First-principles data

Crystal	Space group	System	Theory	Remark	Result	experiment
Mg4CoCu3	Pmm2	-	DFT (r2SCAN)	-	volume 16 Å³ per atom	-
Pb3CuGe5O14	C2/c	-	DFT (r2SCAN)	the magnetic order is undecided	magnetic moment 0.0 μB per atom	-
zircon-type zirconium silicate (100) with a cobalt(0001) overlayer	-	-	r²SCAN+rVV10	this method failed a lab check: a work of adhesion's change between two substrates	work of separation 1.03 J/m²; work of adhesion (at most twice the metal's surface energy) 1.03 J/m²; contact angle 127 degrees	-
zinc blende aluminium arsenide	F-43m	self-localized hole	DFT (r2SCAN)	no self-trapped carrier was found	trapping energy 0.00 eV	-
BaCaAuSi3	Fmmm	-	DFT (r2SCAN)	-	volume 24 Å³ per atom	-
NaCd4As3	R-3m	gap: HSE06, wavelength: 365, period: 100, width: 30, height: 150	an index that was given by hand	with an index that was given by hand	wire-grid extinction ratio at 365 nm 26.1 dB; wire-grid transmittance at 365 nm 66 %; film's refractive index n at 365 nm 2.68; film's extinction coefficient k at 365 nm 2.05	-
Y2AlSiC	P21/m	-	DFT (r2SCAN)	-	resistivity times mean free path along worst axis 63.6 ×10⁻¹⁶ Ω m²	-
CaFeGaO4	Cmcm	at 600 K	r²SCAN+U	-	median speed (heat carriers along the best direction) 3.3 km/s; median lifetime (heat carriers along the best direction) 3.7 ps	-
Fe3Ni	P63/mmc	(10-10) surface	DFT (r2SCAN)	perhaps lowered by a distortion	surface energy 2.1 J/m²	-
ErCuO2	R-3m	-	hybrid DFT (HSE06)	-	density 7.32 g/cm³; energy above competing phases -10 meV/atom	-
silicon(IV) oxide (SiO2)	C2	(010) plane strained biaxially by -1.6%	HISS	-	volume 15 Å³ per atom	unstrained SiO2 (P3221): volume = 12.58 Å³/atom (298 K, diffraction)
VCoRh2	P4/mmm	-	DFT (r2SCAN)	-	quadrupole coupling size (Co) 4.97 MHz; highest NQR line (Co) 1.07 MHz; field gradient Vzz (Rh) -5.16 ×10²¹ V/m²; field gradient's asymmetry (Rh) 0.78	-
CsMgSbBr6	P312	at 6 GPa	hybrid DFT (HSE06)	without LO-TO splitting	highest zone-center phonon 293 cm⁻¹	-
Mg7Pd2Ag	P3m1	-	DFT (r2SCAN)	-	absorption of a small sphere in water (400 to 700 nm) 24 μm²/μm³; absorption of a small sphere in water (700 to 1350 nm) 1.6 μm²/μm³	-
Fe2Co3Mn	P4mm	-	SevenNet-0 (machine-learned potential)	-	shear modulus (Hill average) 97.54 GPa; Young's modulus (Hill average) 244.1 GPa; elastic constant C11 339.3 GPa; elastic constant C12 59.41 GPa; elastic constant C13 128.1 GPa; elastic constant C33 189.0 GPa	-
Na2FeRhO4	P2/m	-	r²SCAN+U	-	mean spins with what they induce (Fe) 5 μB	-